DFT results

* Ru3Sc3BP2 in #189: r²SCAN mean atomic volume 14.1 Å³/atom
* Ca4N2BrI in #166: GGA-PBEsol mean atomic volume 20.9 Å³/atom
* D022 Ni3V, under biaxial strain of +1.5% in the (001) plane: r2SCAN+rVV10 mean atomic volume 10.9 Å³/atom; vs lab value: unstrained Ni3V (I4/mmm): volume = 11.31 Å³/atom (diffraction)
* hexagonal GeSb4Te7 in P-3m1: r2SCAN+rVV10 mean atomic volume 31.7 Å³/atom
* dhcp La in P63/mmc: r2SCANh mean atomic volume 38.1 Å³/atom; vs lab value: volume = 37.42 Å³/atom (diffraction)
* BiYC3N6 in #8: vdW-DF-C09 mean atomic volume 13.2 Å³/atom
* ScKSeTe in #160: optB88-vdW mean atomic volume 29.1 Å³/atom
* GaVO2 in R-3m: r²SCAN mean atomic volume 11.2 Å³/atom
* TaV2MoO6 in R3, -1.6% biaxial strain in the (0001) plane: r²SCAN (remark: doubtful) mean atomic volume 10.6 Å³/atom
* HfHgCl6 in #148, uniaxial [0001] strain of +3%: GGA-PBEsol mean atomic volume 25.2 Å³/atom
* Mg3CdO4 in C2/m: TM mean atomic volume 10.4 Å³/atom
* CoVTi in #38: r²SCAN mean atomic volume 13.2 Å³/atom